At the PET-OMat-S (machine-learned potential) level, AuCu₄Sb (space group F4̄3m) shows an isotropic shear modulus μ (Hill approximation) of 34.85 GPa, an E_VRH of 95.18 GPa, a stiffness matrix element C11 of 154.6 GPa, a stiffness matrix element C12 of 99.46 GPa, a stiffness matrix element C44 of 40.75 GPa and an isotropic Poisson ratio (VRH) of 0.365.
According to r2SCAN+U, LiLa₂WO₆ (space group P2₁/c) has an energy above the ground-state hull of 26 meV per atom and a mass density of 7.40 g/cm^3.
At the r2SCAN level, TiCoNi₂ (space group P4/mmm) shows a V/N of 11 Å3/atom.
At the r2SCAN level, ScHf₂ (space group C2/c) shows a ⟨q_Bader⟩(Sc) of 1.21 e and a ⟨q_Bader⟩(Hf) of -0.60 e.
In experiments on SrGaSn (P63/mmc), the volume is 27.91 Å³/atom (diffraction). According to PBEsol, SrGaSn (space group P63/mmc) has a V/N of 27 Å3/atom.
At the rMS-RPBEl level, Co₃Ni₃Cu₁₀ (space group Cmmm) shows an electronic DOS in a window of about ±0.4 eV centered on the Fermi energy of 0.646 states/eV per atom, a spin polarization near the Fermi level of -51.31 % and a largest atomic spin magnetic moment of 1.974 μ_B.
At the PBEsol level, Ga₂AlB₂P₅ (space group Cm) (on the lattice of Ga2AlB2As5) shows a min. optical phonon freq. at Γ (imag. as negative) of 97.81 cm^-1.
According to G0W0 from r2SCAN, Ag₂HgSnTe₂S₂ (space group C2) has a one-shot GW band gap of 0.49 eV.
At the r2SCAN+rVV10 shifted to the HSE06 gap level, RbInSnBr₆ (space group P312) shows an ordinary refractive index at 589 nm of 2.01 and a refractive index for 589 nm light polarised parallel to the c-axis of 1.96.
At the G0W0 from r2SCAN level, NbMo₃ (space group Immm) shows a hot-electron lifetime at 2 eV (G0W0) of 17.0 fs, a G₀W₀ IMFP for 2 eV electrons of 8.0 nm, a G₀W₀ IMFP for 5 eV electrons of 1.3 nm, a G0W0 hole lifetime at 2 eV of 9.3 fs and a hole λ_inel (2 eV, G₀W₀) of 4.1 nm.
At the HSE06+D3 level, Mg₃Al₂O₃N₂ (space group R3m) shows a V/N of 10 Å3/atom.
At the isotropic Eliashberg theory in r2SCAN level, ScBeB2 (space group Cmcm) (spin-orbit: if heavy) shows an isotropic Eliashberg T_c (r2SCAN, SOC-corrected where applicable) of 0.0 K.